composition, source, unit cell volume
"GdSi2 (I41/amd, Z = 4)", measured, "225.7 Å³, or 18.81 Å³ per atom"
"NaC2O2N4H7 (Pnma, Z = 4, 293 K, diffraction)", measured, "593.2 Å³, or 9.27 Å³ per atom"
"CsErZnTe3 (Cmcm, 24 atoms per cell, 153 K, diffraction)", measured, "840.2 Å³, or 35.01 Å³ per atom"
"Ca6Co3Si6O5 (P-4, 120 atoms per cell, diffraction)", measured, "2760 Å³, or 23.00 Å³ per atom"